Computed values

Compound & Space group & System & Theory & Remark & Result & lab value \\
\hline
Ti2VAu & P42/mmc & - & r²SCAN+rVV10 & - & net magnetic moment 0.0 μB/atom & - \\
SnPb$_{2}$F$_{6}$ & Pmc2$_{1}$, orthorhombic & - & r²SCAN+rVV10 & - & lowest optical vibration at Γ -61 cm⁻¹; highest vibration at Γ, with the longitudinal shift 458 cm⁻¹ & - \\
B3 beryllium telluride & - & - & PET-OMAD-S (machine-learned potential) & - & bulk modulus 58 GPa & bulk modulus 66.8 GPa (zinc blende (B3), powder, 300 K) \\
Al$_{3}$Ga$_{2}$As$_{5}$ & I$\bar{4}$m2, tetragonal & (100) surface, 6.1 Å thin film & PET-MAD-S 1.6+D3(BJ) (machine-learned potential) & - & surface energy 1.0 J/m2 & - \\
CuYBaS$_{3}$ & Cmcm, orthorhombic & - & GGA-PBE & - & theoretical band gap 1.2 eV & - \\
Co$_{2}$Y$_{3}$B$_{2}$N$_{3}$ & I4/mmm, tetragonal & - & r2SCAN meta-GGA & - & volume 17 Å³/atom & - \\
AlInP$_{2}$ & P$\bar{4}$m2, tetragonal & - & GGA-PBEsol & - & lattice constant a 4.008 Å; lattice constant c 5.665 Å; density 3.718 g/cm³; mean distance to the nearest neighbour 2.420 Å; shortest distance from In to its first shell of neighbours 2.527 Å; longest distance from In to its first shell of neighbours 2.527 Å & - \\
half-Heusler NiTiSb & - & - & GGA-PBEsol & - & formation energy -0.5 eV/atom & - \\
TiAlN & I-4m2 & - & r²SCAN+SOC & doubtful: it includes the strain energy of another functional's geometry & formation energy -0.9 eV/atom & - \\
cadmium dichloride & R$\bar{3}$m, rhombohedral & - & PBE+D3(BJ) & - & theoretical band gap 3.4 eV & band gap 6.4 eV (single crystal, near-normal-incidence reflectance) \\
LiRhIn2 & Fm-3m & - & r²SCAN, from the optical spectrum & - & plasma energy of the free electrons 7.14 eV & - \\
molybdenum(IV) sulfide & - & two-dimensional crystal, in-plane ε$_{xx}$ = ε$_{yy}$ = +4% & LAK & - & ionization energy 5.9 eV & - \\